Within r²SCAN, Au5 Mg1 (P-62m, no. 189) is found to have an average Bader volume of Mg of 5.6 Å^3 and an average Bader volume of Au of 19.8 Å^3.

Within DD-RSH-CAM, Cl at the O position in Bi2 O5 Si1 (Cmc21, no. 36) (Wyckoff position 8b at (0.25, 0.49, 0.22)) (remark: further charges may be stable) is found to have a donor level (0/+1) above E_v of 4.81 eV and a donor level (0/+1) below E_c of 0.11 eV.

Within r²SCAN, Cu5 Ir1 Zr6 (Cmmm, no. 65) is found to have an on-site magnetic moment m_Ir of -0.10 μB.

Within PET-MAD-S 1.6 (machine-learned potential), Al3 As1 Sb2 Se3 Zn3 (Cm, no. 8) is found to have a shear modulus (VRH average) of 30.00 GPa, a Hill-averaged Young's modulus of 75.95 GPa, a maximum phonon frequency at Γ (simulation cell) of 356.2 1/cm, a mixing enthalpy with respect to R3m ZnAlAsSe and R3m ZnAlSbSe of 3.512 meV per atom, a Hill-averaged Poisson ratio of 0.266 and a longitudinal wave velocity of the polycrystalline aggregate of 4.526 km/s.

Co1 Fe14 Ga1 (Cmmm, no. 65) was studied in r²SCAN, where its average Bader volume of Fe equals 11.7 Å^3, its average Bader volume of Co equals 12.1 Å^3 and its average Bader volume of Ga equals 13.0 Å^3.

Ba1 Rb2 Sn2 Te4 (C2/m, no. 12) was studied in r2SCAN+rVV10, where its Sn 5p PDOS per atom integrated over occupied states equals 2.2, its Te 5s PDOS per atom integrated over occupied states equals 1.8, its VBM-referenced center of mass of the occupied Te 5s partial DOS equals -10.59 eV, its Te 5p PDOS per atom integrated over occupied states equals 4.8 and its VBM-referenced center of mass of the occupied Te 5p partial DOS equals -1.92 eV.

Within MACE-MPA-0 (machine-learned potential), Au at the Pd position in Al2 Cu2 Ir1 Pd1 Ti2 (P-4m2, no. 115) (1 out of 4) is found to have an energy of substitution of 0.6 eV.

Within r2SCAN+rVV10, RbKTl2Te2 (P-3m1) is found to have an EFG tensor eigenvalue V_zz for Rb of 3.86 ×10²¹ V/m², an electric field gradient asymmetry η at the rubidium nucleus of 0.00, a magnitude of e²qQ/h at the Rb site of 12.4 MHz, a highest NQR transition frequency for Rb of 6.22 MHz, an EFG tensor eigenvalue V_zz for K of 1.75 ×10²¹ V/m² and an electric field gradient asymmetry η at the potassium nucleus of 0.00.

F3 O2 V2 (P-1, no. 2) was studied in r2SCAN+U, where its conduction-band effective mass equals 3.80 m_0.

Within r2SCAN with HSE06 band edges, O vacancy in MgMoO4·H2O (P-1) (site 2i at 0.41 0.03 0.22, in the growth that favours it most) (remark: further charges may be stable) is found to have a defect formation energy E^f for a mid-gap Fermi level of 1.42 eV.

Within r2SCAN+rVV10, Sc4BiSb3 (I4/mmm) is found to have a second-order elastic constant C11 of 164 GPa, a second-order elastic constant C12 of 24.4 GPa, a second-order elastic constant C13 of 24.6 GPa, a second-order elastic constant C33 of 165 GPa, a second-order elastic constant C44 of 28.0 GPa and a second-order elastic constant C66 of 28.1 GPa.

Within HSE, an O–S defect pair (O(i)–S(C)) in 4H-SiC is found to have a total magnetization for charge state q = 0 of 0 μB.

Within HSE, Ba3 C1 Cl4 O3 (Pnma, no. 62) is found to have a high-frequency relative permittivity of 2.92, a refraction index of 1.71, a linear birefringence of 0.044, an electronic zero-frequency reflectivity R(0) of 0.069 and an α_e of 23.4 Å³ per formula unit.

Within r²SCAN, Ca1 Pa1 S6 Sc2 (R3, no. 146) is found to have an EFG tensor eigenvalue V_zz for Ca of 1.10 ×10²¹ V/m², an electric field gradient asymmetry η at the calcium nucleus of 0.00, a magnitude of e²qQ/h at the Ca site of 1.09 MHz and a highest NQR transition frequency for Ca of 0.233 MHz.

Within r²SCAN, O6 Pd1 Y3 (R-3, no. 148) is found to have an Y 4d PDOS per atom integrated over occupied states of 1.2, a VBM-referenced center of mass of the occupied Y 4d partial DOS of -3.42 eV, a Pd 4d PDOS per atom integrated over occupied states of 8.2, a VBM-referenced center of mass of the occupied Pd 4d partial DOS of -3.21 eV, an O 2p PDOS per atom integrated over occupied states of 4.9 and a VBM-referenced center of mass of the occupied O 2p partial DOS of -2.97 eV.

Ag1 Ba1 Ge1 Na1 S4 (I-4, no. 82) was studied in r²SCAN, where its second-order elastic constant C11 equals 77.8 GPa, its second-order elastic constant C12 equals 36.0 GPa, its second-order elastic constant C13 equals 28.8 GPa, its second-order elastic constant C33 equals 53.0 GPa, its second-order elastic constant C44 equals 17.6 GPa and its second-order elastic constant C66 equals 17.2 GPa.

Within PET-OMat-S (machine-learned potential), rutile TaO2 (P42/mnm, no. 136) (remark: without LO-TO splitting) is found to have a highest Γ-point phonon frequency of 674 1/cm.

Within HSE, K3Cu3P2 (R-3m) (at 4 GPa) is found to have an atomic volume of 21 Å³/atom. Measurements on K3Cu3P2 (R-3m) at ambient pressure find a volume of 23.53 Å³/atom (diffraction).

RhSi on an InP(001) substrate was studied in r2SCAN with HSE06 band edges (remark: this method failed a lab check: a barrier's change between two contacts on one III–V crystal; this method failed a lab check: a barrier's change between two nitrides or other such compounds on Si or Ge), where its Schottky barrier Φ_n equals 0.356 eV and its Schottky barrier Φ_p equals 0.980 eV.

Within r²SCAN, Ag2 Au3 Pd3 (Immm, no. 71) is found to have a ρλ product along the least favorable axis of 19.0 ×10⁻¹⁶ Ω m².

Holes in Na2LiAlP2 (Cmce) was studied in HSE06 + spin-orbit coupling, where its Seebeck coefficient at 900 K and a carrier concentration of 1e+18 cm⁻³ equals 756 μV K⁻¹, its Seebeck coefficient at 900 K and a carrier concentration of 1e+19 cm⁻³ equals 557 μV K⁻¹, its Seebeck coefficient at 900 K and a carrier concentration of 1e+20 cm⁻³ equals 360 μV K⁻¹ and its Seebeck coefficient at 900 K and a carrier concentration of 1e+21 cm⁻³ equals 165 μV K⁻¹.

Within r²SCAN, Al4 Ba1 Mg8 (I4/mmm, no. 139) is found to have an ε_2^inter(3 eV) of 7.8 and an ε_2^inter(5 eV) of 1.9.

V1 Zn15 (P-6m2, no. 187) was studied in r²SCAN, where its average Bader volume of V equals 12.2 Å^3 and its average Bader volume of Zn equals 14.3 Å^3.

Within r²SCAN, Ga1 Hf1 Pd1 Pt1 (F-43m, no. 216) is found to have an atomic volume of 16 Å³/atom.

Within r2SCAN+rVV10, a (021)-oriented surface of Al1 Li1 Mg2 O4 (Cmmm, no. 65) is found to have a surface formation energy of 1.2 J/m2.

Within SCAN+rVV10, AlN (F-43m) is found to have a conduction-band effective mass of 0.37 m_0.

Within r2SCAN + spin-orbit coupling, K2AuBi (Cmcm) (remark: The undoped crystal's own electrons and holes change the coefficient by 10 μV/K or more up to 10¹⁸ per cm³ at 900 K, and the second set's often at heavier doping and lower temperature too. Those values hang on the gap, and on giving electrons and holes the same relaxation time. r2SCAN usually makes a gap too narrow. HSE06 gives these bands a gap of 1.28 eV) is found to have an undoped a-axis Seebeck coefficient at 600 K of -668 μV K⁻¹, an undoped a-axis Seebeck coefficient at 900 K of -423 μV K⁻¹, a Seebeck coefficient along b at zero doping and T = 600 K of 189 μV K⁻¹, a Seebeck coefficient along b at zero doping and T = 900 K of 73 μV K⁻¹, an undoped c-axis Seebeck coefficient at 600 K of -576 μV K⁻¹ and an undoped c-axis Seebeck coefficient at 900 K of -439 μV K⁻¹.

Within r²SCAN, CaPb3 on an O-terminated diamond(111) substrate is found to have an interfacial energy of -2.45 J/m2.

Mo1 Se8 V2 (Cmm2, no. 35) was studied in PET-OMAD-S (machine-learned potential), where its atomic volume equals 29 Å³/atom.

Within r²SCAN, Ag2 Ga1 In1 O4 (C2/m, no. 12) is found to have a computed direct band gap of 1.28 eV.

Within LDA, Al1 Ca3 Cd2 (P4/mmm, no. 123) is found to have a density of electronic states g(E) within roughly 0.4 eV on either side of the Fermi level of 0.556 states/eV per atom.

Within r²SCAN, Al6 In1 P7 (R3m, no. 160) is found to have a wavenumber of the lowest-lying optical phonon at the Brillouin zone centre (negative if imaginary) of 46.45 1/cm, a mean high-frequency relative permittivity of 7.587 and a direction-averaged n(0) of 2.755.